Compound & Symmetry & Theory & Result & measured \\
\hline
2H-CuInO$_2$ & - & GGA-PBEsol & lowest optical-branch frequency at the BZ center (negative for an imaginary mode) 36.38 cm-1; mean linear thermal expansivity at 300 K 3.860 10⁻⁶/K; linear thermal expansivity normal to the c-axis at 300 K 4.703 10⁻⁶/K; macroscopic Grüneisen parameter at 300 K 0.603; constant-pressure heat capacity (Cp) at 300 K 80.84 J/(mol K); third-law entropy at 298.15 K 98.36 J/(mol K) & - \\
wurtzite InAs & P63mc & PET-OMAD-S (machine-learned potential) & lowest optical-branch frequency at the BZ center (negative for an imaginary mode) 40.01 cm-1; mean linear thermal expansivity at 300 K 6.724 10⁻⁶/K; linear thermal expansivity normal to the c-axis at 300 K 7.503 10⁻⁶/K; linear expansion coefficient α$_{∥c}$ at 300 K 5.166 10⁻⁶/K; macroscopic Grüneisen parameter at 300 K 0.753; constant-pressure heat capacity (Cp) at 300 K 47.86 J/(mol K) & InAs (F-43m): linear thermal expansion coefficient = 4.52 10⁻⁶/K (300 K), linear thermal expansion coefficient = 5.3 10⁻⁶/K (298 K), Grüneisen parameter = 0.54 (298 K); InAs (cubic, F-43m): heat capacity = 47.78 J/(mol K) \\